r2SCAN run on BaTiHO₂ (P4/mmm) finished: largest atomic moment = 0.62 μB, magnetisation = 0.00 T, size of the spin polarisation at Fermi level = 0.00 %, lead of parallel spins over the best other order = -20 meV per magnetic atom
r2SCAN run on Hf2AsN (R3m) finished: electrons per atom (filled shells, N 2p) = 4.1, band centre from the Fermi level (filled shells, N 2p) = -5.82 eV
r2SCAN+rVV10 run on AgCuHgGeTe4 (I-4) finished: bulk over shear modulus = 2.90, longitudinal sound speed = 3.33 km/s, transverse sound speed = 1.62 km/s, mean sound speed = 1.82 km/s, Debye temperature = 175 K, minimum lattice thermal conductivity = 0.38 W/(m K)
r2SCAN+rVV10 run on BiSb2 (P-3m1) finished: states at the Fermi level per eV per atom of its element (Bi 6s) = 0.010, states at the Fermi level per eV per atom of its element (Bi 6p) = 0.082, states at the Fermi level per eV per atom of its element (Sb 5s) = 0.019, states at the Fermi level per eV per atom of its element (Sb 5p) = 0.064
r2SCAN run on Ba₂NiPtRu₂Ge₄ (P-4m2), 1 + 1 superlattice finished: energy of formation = -0.6 eV per atom
r2SCAN + SOC run on CaSnS2 (P21/m), holes (remark: The undoped crystal's own electrons and holes change the coefficient by 10 μV/K or more up to 10¹⁸ per cm³ at 900 K, and the second set's often at heavier doping and lower temperature too. Those values hang on the gap, and on giving electrons and holes the same relaxation time. r2SCAN usually makes a gap too narrow. HSE06 gives these bands a gap of 0.81 eV) finished: highest power factor over relaxation time (with a coefficient of at least 100 microvolt per K, 300 K) = 4.8 ×10¹⁰ W/(m K² s), highest power factor over relaxation time (with a coefficient of at least 100 microvolt per K, 600 K) = 8.8 ×10¹⁰ W/(m K² s)
PET-OMat-S (machine-learned potential) run on aluminum (Al) (Pm-3n) finished: volume = 17 Å³ per atom [expt.: Al (Fm-3m): volume = 16.41 Å³/atom (diffraction)]
r2SCAN run on LaRuGa₃ (Pm-3m) finished: colour CIELAB (L*) = 78, colour CIELAB (a*) = -3, colour CIELAB (b*) = 3, colour CIELAB (C*) = 4